Calculated properties

## diyttrium carbide in R-3m, #166, wavelength: 633, thickness: 10
PBEsol results
lowest of the three principal plasma energies: 1.72 eV
reflectivity at 633 nm: 40 %
LSPR quality factor −ε′/ε″ (λ = 633 nm): 0.00
lightness L*: 63
a* (CIE 1976 L*a*b*): 10
b*: 1

## Na<sub>3</sub>CoFeO<sub>5</sub> in C2, #5
r2SCAN results
site magnetic moment (max.): 2.72 μB
saturation magnetic polarisation J<sub>s</sub>: 0.00 T
magnetic energy difference ΔE = E<sub>other</sub> − E<sub>FM</sub> (lowest-energy other order): -181 meV per magnetic atom

## NaClO2 in C2/c
PBE results
G: 10.2 GPa
E-modulus: 26 GPa

## LaMgBN in P4/nmm
r2SCAN results
wavenumber of the lowest-lying optical phonon at the Brillouin zone centre (negative if imaginary): 94.27 cm-1

## Cs<sub>2</sub>SrSb<sub>2</sub>O<sub>7</sub> in C2/c, #15
r2SCAN results
magnetic moment per atom: 0.00 μ_B/atom

## SmBiO2S in P3m1, temperature: 300, carriers: holes, doping: 19
phonons at Γ and the response to a field (PBEsol) results
static dielectric constant used in AMSET: 28.2
effective polar optical phonon energy: 45 meV

## K2O2 in Cmce
a calculation of effective masses (r²SCAN on HSE06's structure, without spin-orbit coupling) results
⟨m<sub>h</sub>*⟩: 8.29 m0
electron effective mass for density of states calculations: 2.05 m0
lightest principal electron mass: 0.74 m0
maximum directional electron effective mass: 1.95 m0
energy separation to the next conduction band at the CBM: 1.72 eV
hole DOS mass: 9.73 m0

## BaIrAs in P2<sub>1</sub>3, #198
PBEsol with the coupling to phonons results
electronic heat capacity coefficient γ<sub>el</sub>: 2.48 mJ/(mol K²)

## Al2O3: α-Al2O3 with 4 N added and 2 O removed, in charge state −2, structure 018530
PBEsol results
energy relative to the initial configuration: -1.92 eV

## half-Heusler LiMgAs
DD-r²SCANH with spin-orbit coupling results
DD-r²SCANH direct–fundamental gap difference E<sub>g</sub>,dir − E<sub>g</sub>: 0.69 eV

## Sc<sub>3</sub>Pd<sub>2</sub>Au<sub>5</sub>Zn<sub>4</sub> in R-3m, #166
r2SCAN results
formation energy: -0.62 eV/atom

## half-Heusler TaCoSn
LDA results
volume: 16.6 Å3/atom

## ordered LiZnAs<sub>0.25</sub>P<sub>0.75</sub> in P-43m, #215
PBEsol results
remark: doubtful
direction-averaged optical dielectric constant: 10.46
directionally averaged long-wavelength refractive index: 3.234

## α-chromium, external pressure of 4 GPa
PET-OMAD-S (machine-learned potential) results
polycrystalline shear modulus in the Voigt-Reuss-Hill approximation: 98.10 GPa
Young's modulus E in the Hill approximation: 261.9 GPa
C11: 455.0 GPa
C12: 169.7 GPa
C44: 76.05 GPa
Poisson's ratio ν<sub>H</sub> in the Hill approximation: 0.335
expt.: Cr (Im-3m) at ambient pressure: shear modulus = 115.4 GPa, Young's modulus = 279 GPa (293 K), C11 = 350 GPa (single crystal, 293 K), Poisson's ratio = 0.21 (polycrystal, 295 K); Cr (bcc, Im-3m) at ambient pressure: C12 = 67 GPa, C44 = 100 GPa

## Be in P63/mmc, at 5 GPa
PBEsol results
lattice parameter along the a axis: 2.223 Å
c: 3.523 Å
ρ<sub>calc</sub>: 1.984 g/cm^3
average distance from each atom to its closest neighbor: 2.180 Å
minimum first-shell distance around Be: 2.180 Å
longest Be bond length in the first coordination shell: 2.223 Å
expt.: Be (hcp, P63/mmc) at ambient pressure: a = 2.285, c = 3.583 Å; Be (α, P63/mmc) at ambient pressure: density = 1.85 g/cm³

## Hg2MoO4·H2O in P-1
r²SCAN+D4 results
formation energy: -1.27 eV/atom